DFT results

trigonal Mo1 S3 Se1 Sn1 (space group P3m1, #156)
functional: rVV10
isotropic shear modulus μ (Hill approximation): 23.56 GPa
E_VRH: 59.36 GPa
stiffness matrix element C11: 125.7 GPa
stiffness matrix element C12: 32.74 GPa
stiffness matrix element C13: 15.79 GPa
stiffness matrix element C33: 43.98 GPa

cubic In3 La1 (space group Pm3̄m, #221), +1.5% uniaxial strain along [110]
functional: GGA-PBEsol
mean atomic volume: 26.2 Å³/atom

monoclinic As1 K2 O6 V1 (space group P2₁, #4)
functional: r²SCAN
bulk modulus B_0: 18 GPa

tetragonal Hf1 O4 Si1 (space group I4₁/amd, #141), at 3 GPa
functional: GGA-PBEsol
isotropic shear modulus μ (Hill approximation): 111.4 GPa
E_VRH: 290.2 GPa
stiffness matrix element C11: 459.6 GPa
stiffness matrix element C12: 80.00 GPa
stiffness matrix element C13: 160.0 GPa
experiment: Hf1 O4 Si1 (I41/amd) at ambient pressure: Young's modulus = 297 GPa (powder, nanoindentation)

monoclinic HgCH₄ (space group P2₁/m, #11)
functional: r²SCAN+D4
ρ_calc: 4.64 g/cc
ΔE vs. competing phases: 265 meV atom⁻¹

wurtzite InN (space group P6₃mc, #186), -1.5% biaxial strain in the (0001) plane
functional: GGA-PBEsol
isotropic shear modulus μ (Hill approximation): 53.35 GPa
E_VRH: 142.9 GPa
stiffness matrix element C11: 225.4 GPa
stiffness matrix element C12: 120.1 GPa
stiffness matrix element C13: 97.02 GPa
stiffness matrix element C33: 250.5 GPa
experiment: InN (P63mc): C11 = 225 GPa (film, grazing-incidence inelastic x-ray scattering), C13 = 108 GPa (film, grazing-incidence inelastic x-ray scattering), C33 = 265 GPa (film, grazing-incidence inelastic x-ray scattering); unstrained InN (P63mc): C12 = 104 GPa (298 K)

gamma-MoC (space group P6̄m2, #187)
functional: GGA-PBEsol
ρ_calc: 8.824 g/cc
⟨d_NN⟩: 2.181 Å
lattice parameter a: 2.891 Å
unit cell dimension c: 2.806 Å
average nearest-neighbor distance at the 6-coordinate Mo site: 2.181 Å
experiment: density = 8.65 g/cm³ (γ, hexagonal), a = 2.901 Å (γ, hexagonal)

orthorhombic Rb3 S4 Ta1 (space group Pnma, #62)
functional: HSE
formation energy from the elements: -1.40 eV atom⁻¹

monoclinic Cd6 Se5 Te1 (space group Cm, #8)
functional: LDA
remark: doubtful: the gap is so narrow that the bands may be crossed or inverted
computed band-gap energy: 0.14 eV

orthorhombic As2 Zr1 (space group Pnma, #62)
functional: r²SCAN
formation energy from the elements: -0.96 eV atom⁻¹

cubic Bi1 Hg1 Na1 (space group F4̄3m, #216)
functional: PBEsol, Reuss's bound at 300 K
PBEsol Reuss bulk modulus K_R at room temperature: 33 GPa

orthorhombic Ge3 O8 Rh1 (space group Cmmm, #65)
functional: r²SCAN
formation energy from the elements: -1.56 eV atom⁻¹

Rh2Sb (space group Pnma)
functional: GGA-PBE
ρ_calc: 11.04 g/cc
ΔE vs. competing phases: -10 meV atom⁻¹
cohesive energy: 5.04 eV atom⁻¹
DOS(E_F): 0.66 per eV per atom

SnSi3O8 (space group C2/m)
functional: GGA-PBE
conduction-band effective mass: 0.35 mₑ

La3ThON3 (space group Pm-3m), (100) surface
functional: r²SCAN
surface energy per unit area: 0.87 J/m^2

Mg3Hg4Pb (space group P4/mmm)
functional: GGA-PBEsol
ρ_calc: 10.29 g/cc
DOS(E_F): 0.30 per eV per atom

V2NiSb6 (space group I4/m)
functional: r²SCAN
computed band-gap energy: 0.00 eV

B2 RuAl, -2.25% biaxial strain in the (111) plane, other dimensions held
functional: r²SCAN
computed band-gap energy: 0.00 eV
experiment: unstrained RuAl (Pm-3m): band gap = 0 eV (metallic, no gap)

trigonal C6 Ge1 Hf1 Si4 (space group P3m1, #156), 1 + 1 superlattice
functional: GGA-PBE
mean atomic volume: 11.7 Å³/atom

orthorhombic Al1 B2 Ir2 Ti2 (space group Cmmm, #65)
functional: GGA-PBEsol
room-temperature resistivity: 10.1 μΩ·cm

MgAl₂O₄ spinel (space group Fd3̄m, #227), -3% uniaxial strain along [001]
functional: GGA-PBEsol
conduction-band effective mass: 0.38 mₑ

cubic Cu4 Pd1 Sc1 (space group F4̄3m, #216)
functional: PBEsol with the coupling to phonons
γ: 15.55 mJ/(mol K²)

InAl2PAs2 (space group I-4m2)
functional: GGA-PBEsol
formation energy from the elements: -0.37 eV atom⁻¹

hexagonal N3 Nb2 Ti1 (space group P6̄m2, #187)
functional: r²SCAN
minimum optical phonon frequency ω_min at the Γ point (imaginary modes negative): 162.0 1/cm
basal-plane ρ_e-ph at room temperature: 43.41 μΩ·cm
total EPC strength λ: 0.473
electronic mean free path ℓ at room temperature: 6.298 nm

MnVO4 (space group P2/c)
functional: r²SCAN+U
computed band-gap energy: 0.00 eV

rhombohedral Cd1 Hg1 Te2 (space group R3m, #160)
functional: Stillinger-Weber (force field)
minimum optical phonon frequency ω_min at the Γ point (imaginary modes negative): 45.35 1/cm

rock-salt HfC
functional: GGA-PBEsol
ρ_calc: 12.94 g/cc
⟨d_NN⟩: 2.303 Å
lattice parameter a: 4.607 Å
average nearest-neighbor distance around Hf (CN = 6): 2.303 Å
experiment: density = 12.76 g/cm³ (cubic, theoretical (fully dense)), a = 4.648 Å (B1)

tetragonal O4 Si1 Zn2 (space group I4̄2m, #121)
functional: a calculation of effective masses (r²SCAN on HSE06's structure, without spin-orbit coupling)
effective hole mass m_h* along the direction of smallest mass: 1.71 mₑ
m_h* along the heaviest direction: 2.35 mₑ
separation ΔE between the top valence band and the next lower band at the hole band edge: 0.57 eV
minimum interband spacing to the next-higher band over near-edge electron states: 4.17 eV
closest approach in energy of the top valence band to the next lower band around the VBM: 0.27 eV

GaSe:Zn (N_Zn = 10^17.5 cm⁻³, T_growth = 900 °C, anion share = 1)
functional: VASP (PBEsol)
remark: in holes, at the solubility limit
base-10 logarithm of the doping limit per cm³: 18.22

cubic Pt2 Sr1 (space group Fd3̄m, #227)
functional: GGA-PBEsol
ρ_calc: 13.62 g/cc
⟨d_NN⟩: 2.899 Å
lattice parameter a: 7.754 Å
average nearest-neighbor distance at the 6-coordinate Pt site: 2.741 Å
experiment: density = 13.65 g/cm³ (Cu2Mg type (C15)), a = 7.742 Å (Cu2Mg type (C15), X-ray diffraction)

monoclinic Br1 Cl2 La2 (space group C2/m, #12)
functional: HSE
computed band-gap energy: 0.75 eV

MnTiO₃-II
functional: PBEsol+DMFT at 600 K
relative spectral weight of the magnetic ions at the poorer edge of that gap: 2 %